Computed values

DFT-r2SCAN run on ScRh4Ir (No. 65) finished: volume per atom = 15 Å3/atom
r²SCAN+rVV10 run on K2PdBi2 (No. 63) finished: volume per atom = 32 Å3/atom
r²SCAN+rVV10 run on Rb2Pt (No. 225) finished: volume per atom = 39 Å3/atom
vdW-DF-C09 run on Ni3Ga4 (C2/m) finished: volume per atom = 14 Å3/atom; vs measured: Ni3Ga4 (Ia-3d): volume 13.27 Å³/atom (diffraction)
DFT-r2SCAN run on Ti2CSb (No. 194) finished: volume per atom = 15 Å3/atom
DFT-PBEsol run on HfCu2In (No. 225) finished: volume per atom = 16 Å3/atom
DFT-PBEsol run on Cr3Mo (Fm-3m) finished: volume per atom = 12 Å3/atom
DFT-PBE run on Sr2NiIrO6 (No. 14) finished: volume per atom = 12 Å3/atom